{"formula": "monoclinic Mn₅Ti₄O₁₈", "sg": "C2/m, #12", "xc": "r2SCAN+U", "remark": "the magnetic order is undecided", "max. atomic moment [μB]": 2.62, "Js [T]": 0.38, "ferromagnetic stabilization energy relative to the lowest competing magnetic order [meV per magnetic atom]": -8.3}
{"formula": "tetragonal LiMn₂Pd₃", "sg": "P4/mmm, #123", "xc": "r²SCAN", "max. atomic moment [μB]": 4.13, "Js [T]": 0.00, "unsigned degree of spin polarisation at EF [%]": 0.00, "ferromagnetic stabilization energy relative to the lowest competing magnetic order [meV per magnetic atom]": -73}
{"formula": "CrSn8Ge7F48", "sg": "Fmmm", "xc": "GGA-PBEsol", "remark": "the magnetic order is undecided", "max. atomic moment [μB]": 1.57, "Js [T]": 0.02, "ferromagnetic stabilization energy relative to the lowest competing magnetic order [meV per magnetic atom]": 0.0}
{"formula": "triclinic NiCO₃·5H₂O", "sg": "P1, #1", "xc": "r2SCAN+rVV10", "remark": "the magnetic order is undecided", "max. atomic moment [μB]": 1.70, "Js [T]": 0.15, "ferromagnetic stabilization energy relative to the lowest competing magnetic order [meV per magnetic atom]": 0.0}
{"formula": "trigonal KZn₂F₆", "sg": "P3̄1m, #162", "xc": "r²SCAN", "remark": "the magnetic order is undecided", "max. atomic moment [μB]": 0.17, "Js [T]": 0.09, "unsigned degree of spin polarisation at EF [%]": 100, "ferromagnetic stabilization energy relative to the lowest competing magnetic order [meV per magnetic atom]": 0.0}
{"formula": "tetragonal PrScGe", "sg": "I4/mmm, #139", "xc": "r²SCAN", "remark": "4f moments left out", "max. atomic moment [μB]": 0.26, "Js [T]": 0.15, "unsigned degree of spin polarisation at EF [%]": 52, "ferromagnetic stabilization energy relative to the lowest competing magnetic order [meV per magnetic atom]": 14, "experiment": "saturation moment per atom = 0.7833 μB (polycrystal, 2 K, magnetization)"}
{"formula": "monoclinic MgCr₃N₄", "sg": "P2₁/m, #11", "xc": "r²SCAN", "max. atomic moment [μB]": 2.31, "Js [T]": 0.00, "unsigned degree of spin polarisation at EF [%]": 0.00, "ferromagnetic stabilization energy relative to the lowest competing magnetic order [meV per magnetic atom]": -125}
{"formula": "monoclinic CrSiP₂ON₅", "sg": "Cm, #8", "xc": "r²SCAN", "max. atomic moment [μB]": 2.35, "Js [T]": 0.00, "ferromagnetic stabilization energy relative to the lowest competing magnetic order [meV per magnetic atom]": -125}
{"formula": "Mg3Fe8Cd", "sg": "R3m", "xc": "r²SCAN", "max. atomic moment [μB]": 2.77, "Js [T]": 1.36, "unsigned degree of spin polarisation at EF [%]": 56, "ferromagnetic stabilization energy relative to the lowest competing magnetic order [meV per magnetic atom]": 44}
{"formula": "β-MnO₂", "xc": "r²SCAN", "max. atomic moment [μB]": 2.39, "Js [T]": 0.00, "ferromagnetic stabilization energy relative to the lowest competing magnetic order [meV per magnetic atom]": -58.8, "experiment": "ordered moment = 2.34 μB (for Mn)"}
{"formula": "Ni6(P3O10)(P2O7)2", "sg": "P21/m", "xc": "r2SCAN+U", "remark": "the magnetic order is undecided", "max. atomic moment [μB]": 1.76, "Js [T]": 0.34, "unsigned degree of spin polarisation at EF [%]": 2, "ferromagnetic stabilization energy relative to the lowest competing magnetic order [meV per magnetic atom]": -1}
{"formula": "tetragonal Fe₂Co₃", "sg": "I4/mmm, #139", "xc": "r²SCAN", "max. atomic moment [μB]": 3.03, "Js [T]": 2.34, "unsigned degree of spin polarisation at EF [%]": 38, "ferromagnetic stabilization energy relative to the lowest competing magnetic order [meV per magnetic atom]": 137}
{"formula": "La6In2C", "sg": "Fm-3m", "xc": "r²SCAN", "remark": "the magnetic order is undecided", "max. atomic moment [μB]": 0.05, "Js [T]": 0.05, "unsigned degree of spin polarisation at EF [%]": 12}
{"formula": "tetragonal Mn₂FeCuN", "sg": "P4/mmm, #123", "xc": "r²SCAN", "remark": "the magnetic order is undecided", "max. atomic moment [μB]": 3.15, "Js [T]": 1.93, "unsigned degree of spin polarisation at EF [%]": 43, "ferromagnetic stabilization energy relative to the lowest competing magnetic order [meV per magnetic atom]": 4}
{"formula": "monoclinic Li₂Tc₄O₉", "sg": "C2/c, #15", "xc": "r²SCAN", "max. atomic moment [μB]": 1.33, "Js [T]": 0.00, "ferromagnetic stabilization energy relative to the lowest competing magnetic order [meV per magnetic atom]": -181}
{"formula": "monoclinic Cu₅FeRh₆O₁₃", "sg": "P2₁, #4", "xc": "r2SCAN+U", "max. atomic moment [μB]": 3.79, "Js [T]": 0.00, "ferromagnetic stabilization energy relative to the lowest competing magnetic order [meV per magnetic atom]": -163}
{"formula": "tetragonal Cu₆ZnFe₂Si₃S₁₂", "sg": "I4̄, #82", "xc": "r²SCAN", "max. atomic moment [μB]": 3.20, "Js [T]": 0.00, "ferromagnetic stabilization energy relative to the lowest competing magnetic order [meV per magnetic atom]": -3}
{"formula": "SrCr3Ga5", "sg": "P-3m1", "xc": "r²SCAN", "max. atomic moment [μB]": 3.49, "Js [T]": 0.00, "unsigned degree of spin polarisation at EF [%]": 0.00, "ferromagnetic stabilization energy relative to the lowest competing magnetic order [meV per magnetic atom]": -256}
{"formula": "triclinic GaNbWS₅", "sg": "P1, #1", "xc": "r2SCAN+rVV10", "max. atomic moment [μB]": 1.03, "ferromagnetic stabilization energy relative to the lowest competing magnetic order [meV per magnetic atom]": -2}
{"formula": "triclinic CoPd₂ZrO₆", "sg": "P1̄, #2", "xc": "r2SCAN+U", "max. atomic moment [μB]": 0.47, "Js [T]": 0.00, "ferromagnetic stabilization energy relative to the lowest competing magnetic order [meV per magnetic atom]": -1}
{"formula": "triclinic Co₃Sn₂Si", "sg": "P1, #1", "xc": "r²SCAN", "max. atomic moment [μB]": 0.96, "Js [T]": 0.00, "unsigned degree of spin polarisation at EF [%]": 0.00}
{"formula": "Cr3MnAl2", "sg": "P4mm", "xc": "r²SCAN", "max. atomic moment [μB]": 3.32, "Js [T]": 0.09, "unsigned degree of spin polarisation at EF [%]": 7}
{"formula": "rhombohedral Cu₃NiO₆", "sg": "R3̄, #148", "xc": "r2SCAN+U", "max. atomic moment [μB]": 0.85, "Js [T]": 0.00, "unsigned degree of spin polarisation at EF [%]": 0.00, "ferromagnetic stabilization energy relative to the lowest competing magnetic order [meV per magnetic atom]": -117}
{"formula": "YMoO3", "sg": "Pnma", "xc": "r²SCAN", "max. atomic moment [μB]": 1.50, "Js [T]": 0.00, "ferromagnetic stabilization energy relative to the lowest competing magnetic order [meV per magnetic atom]": -156}